Nb2Bi5O12 (C2/m) by r2SCAN meta-GGA → formation energy -1.80 eV per atom
Ta2Ni3Pt4 (C2/m) by r2SCAN meta-GGA → states at Fermi level with spin-orbit coupling 0.61 per eV per atom, cohesive energy with spin-orbit coupling 6.05 eV/atom
Al3In3B2N8 (Cmm2), neutral Al-site vacancy (site 2 of 2), 32-atom cell, from the pure elements by r2SCAN meta-GGA → formation energy 7.58 eV
Rh2La4Br3 (P-3m1) by r2SCAN+rVV10 → barrier to sliding 1.15 meV/Å², barrier to sliding, at the harder gap if there are two 1.15 meV/Å²
BiCa4SbN (I4mm) by r2SCAN+rVV10 → mean Bader basin volume (Ca) 14.5 Å³, mean Bader basin volume (Bi) 53.6 Å³, mean Bader basin volume (Sb) 52.8 Å³, mean Bader basin volume (N) 19.0 Å³
Sn2Ga2Y3 (Immm) by r2SCAN meta-GGA → formation energy -0.76 eV per atom
Ba2RhPd (R3m), +0.75% uniaxial strain along [1-100] by r2SCAN meta-GGA → lowest optical phonon at the zone centre (negative if imaginary) 47.82 cm⁻¹
AgNb2Te4 (Pm) by r2SCAN+rVV10 → states at Fermi level with spin-orbit coupling 0.42 per eV per atom
CuSrAs (P63/mmc) by r2SCAN meta-GGA → bulk modulus 64 GPa
RhInBa3O6 (R-3c) by r2SCAN meta-GGA → mean on site force constant (Ba) 110 N/m, mean on site force constant (In) 227 N/m, mean on site force constant (Rh) 479 N/m, mean on site force constant (O) 142 N/m
MgNaAsO4 (I-4) by r2SCAN meta-GGA (remark: without LO-TO splitting) → highest zone-center phonon 851 cm⁻¹
CsAs4F13 (I-4) by r2SCAN meta-GGA (remark: signs depend on the cell's orientation) → Pockels coefficient (r63) -12.8 pm/V, Pockels coefficient (r13) -12.4 pm/V, Pockels coefficient (r51) -7.03 pm/V, Pockels coefficient (r41) -1.69 pm/V
Fe3SrGe2 (P63/mmc) by r2SCAN meta-GGA → width of hyperbolic range 0.00 eV, mean interband ε2 from 800 to 2500 nm 24
cubic BAs, at 3 GPa by r2SCAN+D4 → volume 13.3 Å³ per atom; vs experiment: BAs (F-43m) at ambient pressure: volume = 13.63 Å³/atom (diffraction)
YCsS2 (P63/mmc) by DFT (PBEsol) → calculated smallest direct gap 2.648 eV
TaSeTe (P3m1), isolated sheet, 1 layer by rVV10 → cleavage energy 0.48 J/m²
Ga3CuP2Se2 (P-4m2), neutral Cu-site vacancy, Cu-rich by r2SCAN meta-GGA → formation energy 0.15 eV
VCu7 (Fm-3m) by PBEsol+SOC → calculated band gap 0.00 eV
GaInMo4C2 (P-6m2) by r2SCAN meta-GGA → field gradient Vzz (In) -20.4 ×10²¹ V/m², field gradient's asymmetry (In) 0.00, quadrupole coupling size (In) 381 MHz, highest NQR line (In) 63.5 MHz, field gradient Vzz (Ga) -11.6 ×10²¹ V/m², field gradient's asymmetry (Ga) 0.00
SnZrSSe3 (P3m1), at 1.5 GPa by HSE06 hybrid DFT → calculated band gap 1.05 eV
SnGa2O4 (Ama2) by HSE06, on the structure from r2SCAN → electronic permittivity in HSE06 3.74
Fe3W2P (P63/mmc) by Meep, on r2SCAN → wire grid's extinction ratio at 365 nm 38.8 dB, wire grid's transmittance at 365 nm 64 %
L21 GaMnNi2 by r2SCAN meta-GGA → plasma frequency 6.73 eV, rms Fermi velocity 4.94 ×10⁵ m/s, resistivity times mean free path 7.12 ×10⁻¹⁶ Ω m², spin polarisation of current 61 %
WBaTeO5F2 (P21/c) by r2SCAN meta-GGA → rms displacement at 298 K (Ba, a) 0.125 Å, rms displacement at 298 K (Ba, b) 0.127 Å, rms displacement at 298 K (Ba, c) 0.123 Å, rms displacement at 298 K (W, a) 0.097 Å, rms displacement at 298 K (W, b) 0.099 Å, rms displacement at 298 K (W, c) 0.082 Å